DFT results

HSE12s predicts that BaMg2Ag2 in I4/mmm has a softest optical mode frequency at q = 0 (negative if unstable) of 75.85 cm⁻¹.
r2SCAN+SOC predicts that the VTa$_2$NbC$_4$(11$\bar{2}$0) surface in R3m (7.7-Å-thick slab) (remark: doubtful: it includes the strain energy of another functional's geometry) has a surface energy γ of 3.3 J/m².
r2SCAN predicts that a dilute Sc impurity in epsilon-Cu$_3$Sn in Pmmn (remark: it replaces Sn; with a chemical potential of 0.0 eV for the replaced atom) has a heat of solution ΔH$_{sol}$ from the pure element of -0.68 eV.
r2SCAN gives TbPdTl in P$\bar{6}$2m an elastic tensor component C$_{11}$ of 138 GPa, an elastic tensor component C$_{12}$ of 82.9 GPa, an elastic tensor component C$_{13}$ of 73.9 GPa, an elastic tensor component C$_{33}$ of 110 GPa and an elastic tensor component C$_{44}$ of 36.4 GPa.
r2SCAN predicts that the Y$_8$SiAs$_4$S$_3$(01$\bar{1}$2) surface in R$\bar{3}$m (outermost layer Y$_4$SiAs$_2$S, subsurface Y$_4$As$_2$S$_2$) has a work function Φ of 3.5 eV.
r2SCAN predicts that the TiNb$_5$C$_5$(0 0 1) surface in C2/m (outermost layer Nb, subsurface NbC) has a work function Φ of 3.0 eV.
r2SCAN+rVV10 gives C$_{17}$H$_{13}$NO in P$\bar{1}$ a n(N 2p) per atom summed over filled states of 3.7 and a normalized first moment of the occupied N 2p projected density of states about the VBM of -6.38 eV.
r2SCAN with HSE06 band edges gives a Ru-on-Ti substitution ($\mathrm{Ru_{Ti}}$) in rhombohedral BaTiO$_3$ (under the most favorable growth conditions for the defect) (remark: further charges may be stable) an energy of formation for net charge -2 with the electron chemical potential at the VBM of 5.34 eV.
r2SCAN predicts that Ca$_2$ZnPN in P2$_1$/m has an electron effective mass m$_n$* (density of states) of 2.6 m0, a conduction-band effective DOS at room temperature of 1.1e+20 per cm³, a CB1–CB2 separation of 0.00 eV, a hole effective mass m$_h$* of 0.35 m0, a density of states effective mass of holes of 0.64 m0 and an effective density of states in the valence band at room temperature of 1.3e+19 per cm³.
Measurements on YSi2 (P6/mmm) find a volume of 17.53 Å³/atom (diffraction). HSE06 gives YSi$_2$ in P6/mmm a mean atomic volume of 19 A^3/atom.
r2SCAN+rVV10 gives InSb-IV in Cmcm (at 300 K) a median group speed of heat-carrying modes in the direction of poorest heat conduction of 1.1 km s⁻¹ and a κ-weighted median phonon lifetime for transport along the least conductive direction of 53 ps.
r2SCAN+rVV10 predicts that MgInGaSe$_4$ in I$\bar{4}$ (temp. 600 K) has a phonon frequency below which 50% of the heat is carried for a grain size of 100 nm of 41 cm⁻¹ and a phonon frequency below which 90% of the heat is carried for a grain size of 100 nm of 85 cm⁻¹.
r2SCAN+U predicts that melilite-type Sr$_2$MnGe$_2$O$_7$ has a highest phonon frequency ω$_{max}$ of 865 cm⁻¹, a highest Γ-point LO phonon wavenumber of 865 cm⁻¹, a centroid of the phonon DOS of 337 cm⁻¹, a first-moment Debye temperature of 646 K, a max. phononic bandgap width of 164 cm⁻¹ and a zero-point vibrational energy (ZPVE) of 62.6 meV/atom.
r2SCAN gives Pd12PtSb3 in P4/mmm an ε$_2$^inter(0.5 eV) of 93, an ε$_2$^inter(0.75 eV) of 95, an ε$_2$^inter(1 eV) of 72, an ε$_2$^inter(1.25 eV) of 45, an ε$_2$^inter(1.5 eV) of 34 and an ε$_2$^inter(2 eV) of 31.
Measurements on SrGeO3 (Pm-3m) find a bulk modulus of 203 GPa (powder, synchrotron X-ray diffraction at 22-55 GPa). PBEsol predicts that SrGeO3 in Pm-3m has a K$_0$ of 180 GPa.
optB88-vdW predicts that a Ba-on-Sr substitution ($\mathrm{Ba_{Sr}}$) (4-fold site) in Sr$_5$Ag$_3$ in Fmmm (on 1 of 20 sublattice sites) has an average DOS within approximately ±0.4 eV of the Fermi level of 0.694 states/eV per atom.
r2SCAN predicts that LaOF in Pnma has an elastic tensor component C$_{44}$ of 51.7 GPa, an elastic tensor component C$_{55}$ of 53.9 GPa and an elastic tensor component C$_{66}$ of 70.9 GPa.
r2SCAN+rVV10 gives MgSe in Pm$\bar{3}$n an average volume of magnesium atoms by Bader partitioning of 7.1 Å³ and an average volume of selenium atoms by Bader partitioning of 49.5 Å³.
r2SCAN gives CuAu-ordered InGaP2 in P-4m2 (at 300 K) a cubic anharmonic force as a percentage of the harmonic force at classical thermal displacements of 16, a percent 4-phonon contribution to τ⁻¹ of heat-carrying phonons of 25 and a percentage contribution of tunneling to thermal conductivity of 0.00.
r2SCAN with spin–orbit coupling gives Mg$_6$Bi$_2$AsN in Fm$\bar{3}$m (remark: The undoped crystal's own electrons and holes change the coefficient by 10 μV/K or more up to 10¹⁸ per cm³ at 600 K and up to 10¹⁹ at 900 K, and the second set's often at heavier doping and lower temperature too. Those values, of which some even have their sign reversed, hang on the gap, and on giving electrons and holes the same relaxation time. r2SCAN usually makes a gap too narrow. HSE06 gives these bands a gap of 0.39 eV) an intrinsic Seebeck coefficient at room temperature of -372 uV/K, an intrinsic Seebeck coefficient at 600 K of -182 uV/K and an intrinsic Seebeck coefficient at 900 K of -150 uV/K.
Experiment gives K2SO4 (Pnma) a highest zone-centre phonon of 1146 cm⁻¹ (powder, Raman). PBE+D3 predicts that K2SO4 in Pnma (remark: without LO-TO splitting) has a maximum zone-center phonon frequency (no LO-TO splitting) of 1124 cm⁻¹.
r2SCAN+rVV10 predicts that Nb$_4$Pd$_3$Se$_{12}$ in C2/m has a n(Pd 4d) per atom summed over filled states of 8.9, a Pd 4d-band center vs. E$_F$ (occupied states) of -3.97 eV, a n(Nb 4d) per atom summed over filled states of 4.0, a n(Se 4p) per atom summed over filled states of 4.3 and a Se 4p-band center vs. E$_F$ (occupied states) of -3.51 eV.
Experimentally, SrSO4 (Pnma) has a bulk modulus of 61 GPa (synchrotron powder XRD in a diamond anvil cell). r2SCAN gives SrSO$_4$ in I4$_1$/a a hydrostatic pressure coefficient of the energy gap of 93.6 meV/GPa, a computed bandgap volume deformation potential α$_V$ of -7.59 eV, a computed rate of change of the minimum vertical gap with the natural logarithm of volume of -7.87 eV and a bulk modulus of 81.1 GPa.
r2SCAN with spin–orbit coupling predicts that Cs$_2$P$_3$ in Fmmm (remark: The undoped crystal's own electrons and holes change the coefficient by 10 μV/K or more up to 10¹⁸ per cm³ at 900 K, and the second set's often at heavier doping and lower temperature too. Those values hang on the gap, and on giving electrons and holes the same relaxation time. r2SCAN usually makes a gap too narrow. HSE06 gives these bands a gap of 1.37 eV) has an undoped electrical conductivity over relaxation time along the a axis at 600 K of 8.7e-05 ×10¹⁸ per Ω m s, an undoped electrical conductivity over relaxation time along the a axis at 900 K of 0.0058 ×10¹⁸ per Ω m s, a σ$_{bb}$/τ at zero doping and T = 600 K of 0.00021 ×10¹⁸ per Ω m s, a σ$_{bb}$/τ at zero doping and T = 900 K of 0.012 ×10¹⁸ per Ω m s, an intrinsic c-axis conductivity normalised by the relaxation time τ at 600 K of 0.00025 ×10¹⁸ per Ω m s and an intrinsic c-axis conductivity normalised by the relaxation time τ at 900 K of 0.013 ×10¹⁸ per Ω m s.
r2SCAN gives Mn$_5$C$_3$ in I4/mcm (remark: doubtful: a missing or small moment may come from starting with too little spin, or none) an average DOS within approximately ±0.4 eV of the Fermi level of 0.956 states/eV per atom, a VRH shear modulus G of 155.1 GPa, an E$_{Hill}$ of 407.7 GPa, a C11 of 719.7 GPa, a C12 of 226.5 GPa and a C13 of 228.2 GPa.
r2SCAN gives ScTiP in P4/nmm a reflectivity (450 nm) of 40 %, a reflectivity (550 nm) of 45 %, a reflectivity (633 nm) of 42 % and a reflectivity (650 nm) of 41 %.
PBEsol gives neutral Mn on the Ca site ($\mathrm{Mn_{Ca}}$) in CaMnF$_6$ in R$\bar{3}$ (32-atom cell, chemical potentials of the pure elements) a formation energy of 4.8 eV.
RPA, on RPBE's structures predicts that the (001) surface of ThCo2B2 in I4/mmm has an E$_{ads}$^RPA(CO) of -2.32 eV.
r2SCAN+rVV10 with HSE06 band edges predicts that a N-on-Se substitution ($\mathrm{N_{Se}}$) in LiMg$_2$InSe$_4$ in Pmn2$_1$ (Wyck. 2a, frac. coords. 0 0.83 0.12) has a ZPL (e⁻ capture at q = 0) of 2.17 eV, an average phonon energy ⟨ħω⟩ for electron trapping at a defect of charge 0 of 34 meV and a luminescence band maximum for radiative capture of an electron by the defect with charge 0 of 1.60 eV.
r2SCAN gives Zr2Pd3Ga4 in Cmce a real part of the relative permittivity at 633 nm of -3.7 and an imaginary permittivity ε″ at 633 nm of 17.
r2SCAN predicts that YScPd2Ga2 in P-3m1 has a resistivity × MFP, worst axis of 15.0 ×10⁻¹⁶ Ω m².
r2SCAN+U predicts that Ba$_3$NiRu$_2$O$_9$ in P$\bar{3}$m1 has an electron band mass of 4.40 m0.